Experiment gives LuH2 (cubic fluorite-type, Fm-3m, 12 atoms per cell, powder) a volume of the conventional unit cell of 128 Å³.
Experiments find that Cs3Ru2Cl9 (P63/mmc, 28 atoms per cell, single crystal, X-ray diffraction) has a volume of the conventional unit cell of 793 Å³.
Experiment gives MnCo2Si (Fm-3m, 16 atoms per cell, polycrystal, 295 K, X-ray diffraction) a volume of the conventional unit cell of 181 Å³.
Experiments find that NaBH6C6N2O4F2 (Pnma, Z = 4, 110 K, diffraction) has a volume of the conventional unit cell of 1080 Å³.
Experiments find that MnSb2O6 (trigonal chiral P321, P321, 27 atoms per cell, single crystal, 50 K, single-crystal neutron diffraction) has a volume of the conventional unit cell of 316 Å³.